Simulation summary

rock-salt barium monosulfide, biaxially strained by +1.5% in the (111) plane / GLLB-SC / calculated smallest valence-to-conduction band gap at the same k-point: 4.634 eV [observed: unstrained BaS (NaCl type, Fm-3m): smallest direct gap 3.94 eV (single crystal, 2 K, direct gap at X point)]
Ta₅O₇ (#119) / r2SCAN / ρ_calc: 11.62 g/cm³ / energy relative to competing phases: 81 meV/atom / E_coh: 7.43 eV atom⁻¹ / total DOS at the Fermi energy: 0.17 per eV per atom
Fe₂O₃ (iron sesquioxide) (#5) / r2SCAN+U / J_s: 0.00 T / min(E_non-FM) − E_FM: -269.8 meV per magnetic atom [observed: Fe2O3 (maghemite (γ)): saturation magnetisation 0.528 T]
BP (boron monophosphide) (#187), freestanding sheet, 1L / rev-vdW-DF2 / cleavage energy E_cl: 0.35 J m⁻²
K2AgBi (Cmcm) / HSE06 / volume: 36.6 Å^3/atom [observed: K2AgBi (C2221): volume 35.01 Å³/atom (diffraction)]
GeSb₂O₆ (#149) / r2SCAN+rVV10 / ρ_calc: 6.21 g/cm³ / E_coh: 4.55 eV atom⁻¹
Ga₂EuH₈ (#12) / r2SCAN / ρ_calc: 3.65 g/cm³ / energy relative to competing phases: 66 meV/atom / E_coh: 2.59 eV atom⁻¹
ZrCu₂Br₃Cl₃ (#146) / r2SCAN+D4 / net magnetic moment μ: 0.00 μB per atom
B2 FeV, face: (1 0 0) / r2SCAN+rVV10 / surface energy weighted by Wulff facet area fractions: 2.84 J m⁻² / equilibrium crystal shape (ECS) flatness: 1 / Wulff shape elongation: 1 / sphericity of the Wulff shape: 0.96 / formation energy of a 5-nanometer particle: 0.220 eV atom⁻¹ / A({100})/A_total from the Wulff construction: 10 %
Tl₈GdGe (#63) / r2SCAN / heat of formation: -0.15 eV atom⁻¹
Hg₄Ag₂Gd (#139) / r2SCAN / heat of formation: -0.18 eV atom⁻¹
SmOI (samarium(III) oxyiodide) (#129) / r2SCAN+rVV10 / volume: 24.6 Å^3/atom
ZrGeO₄ (zirconium orthogermanate) (#65), (100) surface plane, slab thickness = 13.1 Å / PBE (remark: doubtful: it includes the strain energy of another functional's geometry) / specific surface energy: 0.68 J m⁻²
Nb₂Zr (#227) / r2SCAN (remark: the magnetic order is undecided) / maximum atomic magnetic moment μ_max: 0.15 μ_B / J_s: 0.08 T / absolute value of the spin polarization at E_F: 17 % / min(E_non-FM) − E_FM: 2 meV per magnetic atom
Cu3Au-type InPt₃ / SCAN / volume: 15.7 Å^3/atom [observed: volume 15.86 Å³/atom (diffraction)]
Nb2O2F3 (C2/c) / r2SCAN / ρ_calc: 5.05 g/cm³ / E_coh: 6.06 eV atom⁻¹
IrBiTe (#198) / PBE / calculated E_g: 0.40 eV
rock-salt LaS (Fm-3m), +3% biaxial strain in the (001) plane, other dimensions held / PBEsol / phonon-induced electrical resistivity parallel to the basal plane at 300 K: 18.95 uOhm cm / phonon contribution to the c-axis resistivity at 300 K: 15.42 uOhm cm / λ_ep: 0.400 / electronic MFP λ_e (T = 300 K): 6.875 nm [observed: unstrained LaS (NaCl type, Fm-3m): resistivity 30 μΩ cm]
chalcopyrite CGSe, temperature: 300 / self-consistent phonons (a learned potential corrected by r2SCAN, on DFT's structure as the potential relaxed it when warm) / lowest static phonon frequency in the supercell at 300 K (SCPH, r2SCAN-corrected potential): 36 cm⁻¹ / lowest cell-doubling ω_static (SCPH, 300 K, r2SCAN-corrected MLP): 52 cm⁻¹ / static ω(Γ) of the lowest optical branch at T = 300 K (SCPH, ML potential corrected to r2SCAN): 62 cm⁻¹ / static frequency of the lowest zone-center optical phonon, if polar, at 300 K (SCPH, r2SCAN-corrected potential): 62 cm⁻¹ / SCPH anharmonicity parameter σ at T = 300 K with an interatomic potential corrected to the r2SCAN level: 0.25 / equilibrium volume at 300 K (SCPH, r2SCAN-corrected MLIP): 22.04 Å^3/atom [observed: volume 21.76 Å³/atom (293 K, diffraction)]
NiCuAl2 (P-6m2) / LDA (remark: doubtful) / average v_F: 5.860 10⁵ m/s
NaBrCl₄ (#140) / r2SCAN / ρ_calc: 2.62 g/cm³ / E_coh: 1.96 eV atom⁻¹
tetragonal germanium disulphide (#122) / HSE06@PBE / calculated smallest valence-to-conduction band gap at the same k-point: 3.736 eV
NbHS₂ (#194) / QSGW with the vertex / quasiparticle band gap from QSGW including vertex corrections: 2.26 eV / minimum direct band gap from QSGW with vertex corrections: 2.73 eV
KBe2F5 (P321) / r2SCAN+rVV10 / ρ_calc: 2.54 g/cm³ / energy relative to competing phases: 5 meV/atom / E_coh: 5.09 eV atom⁻¹